When cubic boron phosphide (+2% axial strain in the [110] direction) is calculated with LDA, the strain energy is 5.274 meV/atom and the uniaxial stress (tension positive) is 7.226 GPa.
When Nd3MnBi5 [#193] is calculated with r2SCAN+rVV10, the volume is 28.7 Å3/atom. Experiment gives it a volume of 28.09 Å³/atom (193 K, diffraction).
When NbZn5 [#65] is calculated with r2SCAN, the electric field gradient V_zz at Nb is 1.87 ×10²¹ V/m², the electric field gradient asymmetry η at the niobium nucleus is 0.75, the Nb NQCC (absolute value) is 14.5 MHz and the highest-frequency Nb NQR line is 2.30 MHz.
When Ca4Mn3RuSi4 [#115] is calculated with r2SCAN, the product of resistivity and electron mean free path along the least favourable axis is 831 ×10⁻¹⁶ Ω m² and the transport spin polarisation is -22 %.
We ran r2SCAN on In2WO3 [#47] and found that its calculated bandgap is 0.00 eV.
We ran HSE06 + SOC on GeTe (germanium telluride) [#62] and found that its Seebeck coefficient S of the undoped material at 300 K is -105 μV K⁻¹, its Seebeck coefficient S of the undoped material at 600 K is -75 μV K⁻¹ and its Seebeck coefficient S of the undoped material at 900 K is -72 μV K⁻¹.
We ran r2SCAN+rVV10 on struvite-type RbMgPO4·6H2O and found that its distance between the nearest hydrogen and oxygen atoms is 0.98 Å, its distance between the nearest phosphorus and oxygen atoms is 1.53 Å, its distance between the nearest magnesium and oxygen atoms is 2.05 Å and its distance between the nearest rubidium and oxygen atoms is 2.90 Å.
We ran rVV10 on CN2OS2 [#19] and found that its frequency of the lowest Γ-point optical mode (negative values denote imaginary frequencies) is 48.12 cm⁻¹.
We ran r2SCAN on ZrAl4C4 [#164] and found that its enthalpy of formation is -0.39 eV atom⁻¹.
We ran r2SCAN on CuGa2AsSe2 [#119] and found that its frequency of the lowest Γ-point optical mode (negative values denote imaginary frequencies) is 60.20 cm⁻¹, its orientation-averaged phonon thermal conductivity at 300 K is 9.928 W/(m·K), its lattice contribution to the thermal conductivity normal to the c axis at 300 K is 11.32 W/(m·K) and its isotopically pure lattice thermal conductivity κ_pure at 300 K, averaged over x, y and z is 10.07 W/(m·K).
When Y6PtIn2 [#189] is calculated with r2SCAN, the elastic shear modulus is 27.6 GPa, the elastic modulus is 71.8 GPa, the Poisson's ratio is 0.30, the calculated density is 6.25 g cm⁻³, the bulk modulus is 59.7 GPa and the universal elastic anisotropy (A_U) is 0.55.
We ran r2SCAN+rVV10 on Pb5Po2Te2 [#129] and found that its calculated density is 9.03 g cm⁻³, its ΔE vs. competing phases is 60 meV/atom, its cohesive energy is 3.11 eV atom⁻¹ and its density of states at the Fermi level is 0.22 per eV per atom.
When NbCrGe [#189] is calculated with r2SCAN, the magnetization M is 0.79 μB/atom.
We ran r2SCAN+rVV10 on C2H5N11O2 [#2] and found that its m_e* (3° from [001]) is 9.3 mₑ and its m_e* (10° from [100]) is 34 mₑ.
When the (10-11) surface of Fe3SnGe [R-3m] (ending in FeGe over Sn) is calculated with r2SCAN, the surface energy per unit area is 1.21 J m⁻².
We ran r2SCAN on NbMnB3 [#63] and found that its elastic modulus c11 is 454 GPa, its elastic modulus c12 is 115 GPa, its elastic modulus c13 is 144 GPa, its elastic modulus c22 is 550 GPa, its elastic modulus c23 is 100 GPa and its elastic modulus c33 is 607 GPa.